Simulation summary

According to HSE06, In2O5P [P-1] has a calculated smallest direct gap of 3.72 eV and a calculated E_g (with SOC) of 3.45 eV.
According to HSE06, Sr2MnZrS5 [Cmc21] has a calculated smallest direct gap of 1.79 eV.
According to HSE06, GaSrPO [P63mc] has a calculated smallest direct gap of 2.87 eV and a calculated E_g (with SOC) of 2.78 eV.
According to HSE06, GdTl2NaF6 [I4/m] has a calculated smallest direct gap of 5.34 eV and a calculated E_g (with SOC) of 5.11 eV.
In experiments on Hf3N4 (I-43d), the band gap is 2.05 eV (soft X-ray absorption and emission spectroscopy). In experiments on Hf3N4 (cubic (c-Hf3N4), I-43d), the band gap is 1.8 eV. According to HSE06, Hf3N4 [Pnma] has a calculated smallest direct gap of 1.16 eV and a calculated E_g (with SOC) of 1.10 eV.
At the r2SCAN+U+rVV10 level, WCsH2Cl8 [P-1] shows a calculated smallest direct gap of 1.50 eV and a calculated E_g (with SOC) of 1.39 eV.
According to HSE06, RbCdBr3 (rubidium cadmium bromide) [Pnma] has a calculated smallest direct gap of 4.21 eV and a calculated E_g (with SOC) of 4.02 eV.
Experimentally, SrY2O4 (Pnma) has a band gap of 6.1 eV (vacuum-ultraviolet reflectance). According to GW (G0W0 from r2SCAN), SrY2O4 [Pnma] has a calculated smallest direct gap of 6.07 eV, a Z factor at the valence band edge of 0.77, a quasiparticle renormalization factor Z at the CBM of 0.84, a calculated E_g (with SOC) of 6.07 eV and a calculated lowest direct bandgap including spin-orbit interaction of 6.07 eV.
Measurements on RbScSe2O6 (P63mc) find an optical gap of 4.9 eV (298 K, UV-vis diffuse reflectance). At the vdW-DF3-opt2 level, RbScSe2O6 [P63mc] shows a calculated smallest direct gap of 4.12 eV.
At the HSE06 level, C14H8AgN3O3 [P-1] shows a calculated smallest direct gap of 2.84 eV and a calculated E_g (with SOC) of 2.83 eV.
According to HSE06, InLiRbF5 [C2/c] has a calculated smallest direct gap of 7.38 eV and a calculated E_g (with SOC) of 7.38 eV.
According to HSE06, Y3DyS6 [P21/m] (remark: 4f levels left out) has a calculated smallest direct gap of 1.57 eV and a calculated E_g (with SOC) of 1.52 eV.